First-principles data

r2SCAN meta-GGA gives Sn₃Ni₄Sb [Cm, #8] a cell volume per atom of 17.0 Å³ per atom. HSE12s gives Nb₇Ta₂ [C2/m, #12] (under biaxial strain of +2% in the (100) plane) a cell volume per atom of 17.9 Å³ per atom. GGA-PBEsol predicts that Cu2Ag2Al [I4/mmm] has a cell volume per atom of 14.1 Å³ per atom. r2SCAN+rVV10 gives C₂₆H₂₄CoN₂O₁₂ [P-1, #2] a cell volume per atom of 9.6 Å³ per atom. r2SCAN meta-GGA predicts that AuNiSi₂ [P-3m1, #164] has a cell volume per atom of 14.8 Å³ per atom. r2SCAN meta-GGA predicts that PdMo₃N [Cmmm, #65] has a cell volume per atom of 13.4 Å³ per atom. r2SCAN meta-GGA predicts that Zr₃AsN [Cmcm, #63] has a cell volume per atom of 16.7 Å³ per atom. HSE06 hybrid DFT predicts that Ca3GaSbO7 [I4mm] has a cell volume per atom of 12.6 Å³ per atom. r2SCAN meta-GGA predicts that HfZn2Ge [P4/mmm] has a cell volume per atom of 16.0 Å³ per atom. r2SCAN meta-GGA predicts that ZnAlBO4 [I-4] (+1.6% biaxial strain in the (001) plane) has a cell volume per atom of 10.2 Å³ per atom. r2SCAN meta-GGA gives AlGaZn₂ [C2/m, #12] (under biaxial strain of -1.2% in the (001) plane) a cell volume per atom of 15.3 Å³ per atom. DFT-LDA gives In₃AlS₄ [Pm-3m, #221] a cell volume per atom of 20.3 Å³ per atom. r2SCAN meta-GGA gives RhCo [Pmma, #51] a cell volume per atom of 12.6 Å³ per atom. r2SCAN+rVV10 gives Sr₁₄Ge₁₁N₆ [Pmmn, #59] a cell volume per atom of 24.1 Å³ per atom. When Cs2CuCl4 (Pnma) is measured, the volume is 32.85 Å³/atom (diffraction). HSE06+D3 gives Cs2CuCl4 [Pnma] a cell volume per atom of 31.6 Å³ per atom. r2SCAN meta-GGA predicts that Ba2LaPtO6 [Fm-3m] has a cell volume per atom of 15.8 Å³ per atom. r2SCAN meta-GGA gives Ga₄PdSr [Cmcm, #63] a cell volume per atom of 19.6 Å³ per atom. r2SCAN+rVV10 predicts that Ag3ZrS4 [P-43m] has a cell volume per atom of 27.5 Å³ per atom. As measured, V4As3 (C2/m) has a volume of 15.09 Å³/atom (diffraction). r2SCAN meta-GGA predicts that β-V₄As₃ has a cell volume per atom of 15.5 Å³ per atom. optB86b-vdW predicts that wurtzite-derived Zn₂PN₃ has a cell volume per atom of 10.6 Å³ per atom. r2SCAN meta-GGA predicts that Au₄Ag₂Ra [P4₂/mnm, #136] has a cell volume per atom of 22.1 Å³ per atom. OFR2 gives Ta3AlB8 [P6/mmm] a cell volume per atom of 9.0 Å³ per atom. HSEsol gives Sn₂CdMgO₆ [Pm, #6] a cell volume per atom of 13.8 Å³ per atom. HSE06 hybrid DFT gives Mn6SiGeC2 [I-42m] (+3% biaxial strain in the (001) plane) (remark: doubtful: it relaxed to a cell whose proportions differ from the given one's by over 8%) a cell volume per atom of 14.8 Å³ per atom. r2SCAN+rVV10 gives La2SnS5 [Pbam] a cell volume per atom of 22.5 Å³ per atom. HSE06+D3 predicts that C2Cl4N3P [Cmcm] (-0.75% biaxial strain in the (010) plane) has a cell volume per atom of 20.4 Å³ per atom. r2SCAN meta-GGA gives Rh₉La₃SiB₅ [P-62m, #189] a cell volume per atom of 14.2 Å³ per atom. r2SCAN meta-GGA gives InCu₂RhSc₄ [R-3m, #166] a cell volume per atom of 18.3 Å³ per atom. GGA-PBEsol gives InNi₃ [P6₃/mmc, #194] (-0.8% uniaxial strain parallel to [1-100]) a cell volume per atom of 12.5 Å³ per atom. r2SCAN meta-GGA gives ScZr3O [Pm-3m] a cell volume per atom of 18.8 Å³ per atom. r2SCAN+rVV10 gives InY₃Te₂ [Immm, #71] a cell volume per atom of 29.3 Å³ per atom. r2SCAN+U gives VAgF₅ [C2/c, #15] a cell volume per atom of 14.7 Å³ per atom.